Simulation summary

* TiO2(B), temperature: 300: r²SCAN lattice thermal conductivity in its best direction at 300 K by the Boltzmann equation in r2SCAN 10.74 W/(m K), mean lattice thermal conductivity with one isotope of each element at 300 K by the Boltzmann equation in r2SCAN 8.61 W/(m K), share of the heat-carrying phonons' scattering that is by four-phonon collisions at 300 K by the Boltzmann equation in r2SCAN 8.3 %, free path beyond which half of the heat is carried at 300 K by the Boltzmann equation in r2SCAN 46.6 nm, lattice thermal conductivity along a at 300 K by the Boltzmann equation in r2SCAN 7.78 W/(m K), lattice thermal conductivity along b at 300 K by the Boltzmann equation in r2SCAN 10.74 W/(m K) [lab value: TiO2 (P42/mnm): thermal conductivity 6.5 W/(m K) (in the basal plane, 295 K, time-domain thermoreflectance)]